crystal & space group & theory & remark & ΔH$_f$ [eV/atom] & observed \\
\hline
Zr$_3$Pt$_3$Zn$_2$Al & Amm2 & DFT-r2SCAN & - & -1.0 & - \\
AlB$_4$N$_4$P & R3m & rVV10 & doubtful: it includes the strain energy of another functional's geometry & -0.7 & - \\
K$_3$PO$_4$ & Pnma & DFT-r2SCAN & - & -2.4 & formation enthalpy = -2.5266 eV/atom (298.15 K) \\
La$_2$Ir & I4/m & DFT-r2SCAN & - & -0.6 & - \\
Na$_6$SrCl$_8$ & Fm$\bar{3}$m & r2SCAN+rVV10 & - & -2.3 & - \\
Li$_2$CrOF$_5$ & Cm & DFT-PBEsol & - & -2.6 & - \\
Hf3InC2 & P63/mmc & DFT-r2SCAN & - & -0.9 & - \\
LiCeBrCl4 & C2/m & r2SCAN+rVV10 & - & -2.1 & - \\
Au2HgGeS3Se & Cm & PET-OMAD-S (machine-learned potential) & - & -0.1 & - \\
CrCu$_3$ & Fm$\bar{3}$m & rSCAN & not the ground state; doubtful: it includes the strain energy of another functional's geometry & 0.2 & - \\
ZrTa$_3$Ga$_2$ & Fmm2 & DFT-r2SCAN & - & -0.4 & - \\
La6Sb2Se3S & C2/m & r2SCAN+rVV10 & - & -2.0 & - \\
Sm$_2$S$_3$ & Pnma & HSE06+D3 & - & -2.5 & Sm2S3 (phase not stated): formation enthalpy = -1058 kJ/mol, or -2.193 eV/atom (298.15 K) \\
Rb$_4$Np$_3$PuS$_8$ & R$\bar{3}$m & r2SCAN+rVV10 & - & -1.9 & - \\
Sn$_2$ZnN & C2/m & DFT-PBEsol & - & 0.3 & - \\
MgTiRuIr & F$\bar{4}$3m & PET-MAD-S 1.6 (machine-learned potential) & - & -0.7 & - \\
Y3Mg2Sb3O14 & R-3m & DFT-r2SCAN & - & -2.7 & - \\
Ca6Sn2NF & Fm-3m & DFT-HSE06 & - & -1.3 & - \\
Cs$_7$NbIn$_3$As$_5$ & P$\bar{1}$ & r2SCAN+rVV10 & - & -0.6 & - \\
Au$_2$Zn & I4/mmm & RPA@r2SCAN & doubtful: it includes the strain energy of another functional's geometry & -0.2 & - \\
K2SrZn2S4 & C2/m & DFT-r2SCAN & - & -1.5 & - \\
Ta$_2$TiMoP$_4$ & Pmm2 & rMS-RPBEl & doubtful: it includes the strain energy of another functional's geometry & -0.9 & - \\
Ta$_2$Nb$_3$HfC$_6$ & P3m1 & SCAN & doubtful: it includes the strain energy of another functional's geometry & -0.7 & - \\
CaBe$_5$P$_4$ & P2$_1$/c & DFT-r2SCAN & - & -0.6 & - \\
K$_2$OsNbO$_6$ & Fm$\bar{3}$m & DFT-HSE06 & - & -1.9 & - \\
TaAlCu$_4$ & F$\bar{4}$3m & r2SCAN+rVV10 & - & 0.0 & - \\
Ti2N & Cmcm & vdW-DF-cx & doubtful: it includes the strain energy of another functional's geometry & -1.6 & Ti2N (P42/mnm): formation enthalpy = -397.4 kJ/mol (handbook value quoted as experimental) \\
Sn$_7$Ge$_3$Pb$_2$ & P3m1 & LAK & doubtful: it includes the strain energy of another functional's geometry & 0.1 & - \\
Cs2TlAgBr6 & Fm-3m & AM05 & - & -1.0 & - \\
Ba$_8$Sb$_4$OF$_2$ & I4/mmm & r2SCAN+rVV10 & - & -2.1 & - \\
TiZrC & R$\bar{3}$m & DFT-HSE06 & - & -0.7 & - \\
Sr$_2$Bi$_2$O$_5$ & Pnma & DFT-r2SCAN & - & -2.1 & - \\